DFT results

- Ag1 Cu1 (P6_3/mmc): LDA atomic volume 15.7 Å³/atom
- CsCl-type RhAl: RPBE atomic volume 13.8 Å³/atom
- Ge2 Hf1 La1 Pt2 (P-3m1): MS-B86bl atomic volume 19.8 Å³/atom
- Ag1 In4 (I4/m): r2SCAN atomic volume 23.8 Å³/atom
- Al1 Cd1 Pt2 (P4/mmm): r2SCAN atomic volume 15.7 Å³/atom
- Al9 P1 (Cmc2_1), without spin polarization: r2SCAN atomic volume 17.2 Å³/atom
- ordered Ni3Ga0.5Al1.5 (P2_1/m): r2SCAN atomic volume 11.5 Å³/atom
- Sc3HfN4 (Cmmm): r2SCAN atomic volume 11.4 Å³/atom
- Zr4Cu (C2/m): r2SCAN atomic volume 20.9 Å³/atom
- Al1 Ba1 O4 (P-1): r2SCAN atomic volume 15.6 Å³/atom
- rocksalt InP (Fm-3m): r²SCAN+D3(BJ) atomic volume 20.3 Å³/atom [expt.: InP (F-43m): volume 25.27 Å³/atom (diffraction)]
- B2 Cr1 Ta2 (P4/mbm): r2SCAN atomic volume 11.3 Å³/atom